* ZnSb2F8 in C2/m, #12: HSE06 theoretical VBM–CBM gap 5.77 eV
* Hg5SeTe4 in I-4m2, #119: SevenNet-l3i5 (machine-learned potential) lowest Γ-point phonon frequency excluding acoustic modes (imaginary reported as negative) 16.35 cm^-1
* Mg2Ag2Ga2SeS5 in P1: PET-OMat-S (machine-learned potential) E_f -0.79 eV/atom
* Bi4(P2Se6)3 in P-1: r²SCAN+rVV10 bulk modulus K 24 GPa
* zinc-blende CdS in F-43m, #216, temperature: 300: Boltzmann equation in r²SCAN+rVV10 orientation-averaged phonon thermal conductivity at 300 K from r²SCAN Boltzmann transport calculations 12.70 W/mK, lattice thermal conductivity along the least conductive direction at 300 K (BTE, r2SCAN) 12.70 W/mK, anisotropy factor κ_lat(max)/κ_lat(min) at T = 300 K from the BTE with the r2SCAN meta-GGA 1.00, r2SCAN Boltzmann-equation mean phonon linewidth relative to frequency at 300 K 0.92 %, r2SCAN BTE coherent share of κ_lat at 300 K 0.64 % [expt.: CdS (P63mc): thermal conductivity 20 W/(m K) (283 K, handbook value)]
* F in Cmce, #64, at a pressure of 3 GPa: HSE06+D3 lowest Γ-point phonon frequency excluding acoustic modes (imaginary reported as negative) 36.12 cm^-1
* WTlCsCl6 in P312, #149: r²SCAN+U+rVV10 average Bader volume of Cs 39.0 Å3, average Bader volume of Tl 33.0 Å3, average Bader volume of W 13.0 Å3, average Bader volume of Cl 33.1 Å3
* KCsLiVTe4 in I-4: LDA electron band mass 1.06 m0
* BaZrO3 in I4/mcm: r2SCAN mass density 6.18 g cm⁻³, energy above the convex hull of competing phases -52 meV atom⁻¹, cohesive energy of the solid 6.85 eV/atom [expt.: BaZrO3 (cubic, Pm-3m): density 6.26 g/cm³ (theoretical density)]
* VTaB4 in P6/mmm, #191, (2,2) superlattice: r2SCAN e-ph resistivity at 300 K (I ∥ ab) 10.12 μΩ·cm, c-axis ρe-ph at 300 K 13.17 μΩ·cm, electron-phonon coupling constant λ 0.512, electronic MFP λe (T = 300 K) 7.056 nm
* Al3Pd4Mn in R-3m, #166: r²SCAN+SOC MAE/V 0.15 MJ/m³, E_MAE 0.11 meV per magnetic atom, magnetic anisotropy field HK 0.84 T, magnetic hardness parameter κ 0.98, theoretical maximum energy product 39 kJ/m³, spin magnetization 0.44 T
* Zr3CoSi3 in C2/m: r2SCAN lattice parameter a 9.953 angstrom, cell length b 3.841 angstrom, unit-cell edge length c 12.82 angstrom
* Bi2Si3O9 in P63/m: r2SCAN (remark: without LO-TO splitting) maximum zone-center phonon frequency (no LO-TO splitting) 1078 cm^-1
* beta-SnS in Cmcm, (131) surface, ending in Sn over S, from the bulk band edges: r²SCAN+rVV10 surface IP 4.46 eV [expt.: SnS (Pnma): surface ionisation energy 4.71 eV (single crystal, 300 K, XPS)]
* Al3V2 in C2/m, #12, neutral vacant aluminum site (12-fold site), 30-atom simulation cell, V-rich chemical potentials: LDA (remark: doubtful: it includes the strain energy of another functional's geometry) energy of formation 2.22 eV
* moskvinite-(Y) (YNa2KSi6O15), phosphorus dopant on a silicon site, 8h site at (0, 0.15, 0.72), under the most favorable growth conditions for the defect: r²SCAN with HSE06 band edges defect formation energy of the +1 charge state for EF at the valence band edge -2.92 eV, defect formation energy of the -1 charge state for EF at the valence band edge 7.61 eV